Calculated properties

r2SCAN gives AlB2-type CrB2 in P6/mmm (at 300 K) a frequency below which heat is carried (50%) of 135 cm-1 and a frequency below which heat is carried (90%) of 281 cm-1.

r2SCAN gives Mo4V3Ta in Pmmm an elastic constant (C11) of 384 GPa, an elastic constant (C12) of 165 GPa, an elastic constant (C13) of 157 GPa, an elastic constant (C22) of 317 GPa, an elastic constant (C23) of 220 GPa and an elastic constant (C33) of 339 GPa.

r2SCAN gives Pr2Ce3LaN6 in C2/m a mean Bader basin volume (La) of 19.9 Å³, a mean Bader basin volume (Ce) of 17.8 Å³, a mean Bader basin volume (Pr) of 18.9 Å³ and a mean Bader basin volume (N) of 15.5 Å³.

r²SCAN+rVV10 predicts that Pb2RaAs2 in R-3m has a field gradient Vzz (Ra) of -10.1 ×10²¹ V/m², a field gradient's asymmetry (Ra) of 0.00, a field gradient Vzz (Pb) of -9.56 ×10²¹ V/m², a field gradient's asymmetry (Pb) of 0.00, a field gradient Vzz (As) of -6.46 ×10²¹ V/m² and a field gradient's asymmetry (As) of 0.00.

r²SCAN and r²SCAN+rVV10 predicts that Bi4Au3La3 in I-43d has a static dielectric constant of 34.

HISS predicts that delafossite GaCuO2 has a volume of 11 Å³ per atom. Measurements on it find a volume of 11.32 Å³/atom (diffraction).

r2SCAN predicts that Ta7Cu3O19 in P63/m has an energy above hull of 20 meV/atom, a cohesive energy of 6.86 eV/atom, a density of 8.61 g/cm³ and a formation energy with spin-orbit coupling of -2.666 eV/atom.

r2SCAN gives CuRhSi in P4/nmm a reflectance (450 nm) of 56 %, a reflectance (550 nm) of 54 %, a reflectance (633 nm) of 52 % and a reflectance (650 nm) of 51 %.